First-principles data

According to DFT (r2SCAN), Mo substituting for V in VPd3 (space group Pm-3m) (1 in 8) has a density of states N(E) averaged over approximately E_F ± 0.4 eV of 0.806 states/eV per atom, a spin polarisation near the Fermi level of 56.45 %, a net spin magnetic moment per cell of 11.65 μ_B and a max. atomic spin moment m_s of 1.880 μ_B.
At the DFT (r2SCAN) level, RhPd₂Bi₄ (space group C2/m) shows an elastic stiffness C46 of 14.9 GPa.
At the r2SCAN+rVV10 with HSE06 band edges level, Re(101̄0) (P6₃/mmc) on Bi₂SiO₅(110) (Cmc2₁) (remark: this method failed a lab check: a barrier's change between two metals on one substrate) shows a Schottky barrier height for holes of 2.57 eV.
At the rVV10 level, a sheet of VSe2H (two layers, turned 180°, Se over H) shows a VBM depth below vacuum of 5.65 eV.
According to PET-OMAD-S+D3(BJ) (machine-learned potential), Lu₂GaAl₂N₅ (space group I4̄m2) has a B_0 of 164 GPa.
At the r2SCAN+rVV10 level, C₈H₁₄O₈ (space group P1̄) shows a convex hull distance ΔE_hull of 160 meV atom⁻¹, a cohesive energy E_c of 4.56 eV atom⁻¹ and a ρ_calc of 1.60 g/cm3.
At the r2SCAN+SOC level, LaSc₅O₉ (space group Cm) (-1.6% uniaxial strain along [010]) shows a theoretical bandgap of 3.56 eV.
At the r2SCAN shifted to the HSE06 gap level, Sm₂SnS₅ (space group Pbam) (remark: 4f levels left out) shows a theoretical E_onset − E_g of 0.32 eV, a direct absorption edge (α = 10 μm⁻¹) of 2.35 eV, a direct-transition absorption coefficient α(589 nm) of 3.2 per μm and a theoretical maximum power conversion efficiency of a 0.5 μm thick solar cell from direct absorption of 18.7 %.
According to DFT (r2SCAN), Mg₅Ga₂Bi (space group I4/mcm) has an interband contribution to ε_2 at 0.5 eV of 69, an interband contribution to ε_2 at 0.75 eV of 47, an interband contribution to ε_2 at 1 eV of 31, an interband contribution to ε_2 at 1.25 eV of 32, an interband contribution to ε_2 at 1.5 eV of 32 and an interband contribution to ε_2 at 2 eV of 29.
According to DFT (r2SCAN), CrFe2Ni (space group I-4m2) has a volume scaling exponent of the magnetic moment of 1.07 and a bulk modulus B of 155 GPa.
According to DFT (r2SCAN), GdCr4Al8 (space group I4/mmm) has an elastic stiffness C11 of 232 GPa, an elastic stiffness C12 of 28.4 GPa, an elastic stiffness C13 of 40.7 GPa, an elastic stiffness C33 of 187 GPa, an elastic stiffness C44 of 88.4 GPa and an elastic stiffness C66 of 74.3 GPa.
According to r2SCAN+rVV10 with HSE06 band edges, a BiOI/MoSeS van der Waals heterostructure (remark: this method failed a lab check: barrier for holes) has a VBM of the bottom layer relative to the top layer of 0.590 eV.
According to MEAM (force field), TiNi₂ (space group Cmcm) (remark: doubtful: it relaxed to a cell whose proportions differ from the given one's by over 8%; without LO-TO splitting) has a highest optical phonon frequency at Γ of 302 cm⁻¹.
According to DFT (r2SCAN), ilmenite-type LiAsO3 (space group R-3) has a V/N of 9.5 A^3/atom. Measurements on LiAsO3 (R-3) find a volume of 9.48 Å³/atom (diffraction).
At the r2SCAN+rVV10 level, RbGaSbH (space group P3m1) (at 300 K) shows a frequency at 50% cumulative lattice thermal conductivity for 100 nm grains of 55 cm⁻¹ and a frequency at 90% cumulative lattice thermal conductivity for 100 nm grains of 95 cm⁻¹.
According to r2SCANh, half-Heusler LaPdBi has a B_0 of 78 GPa.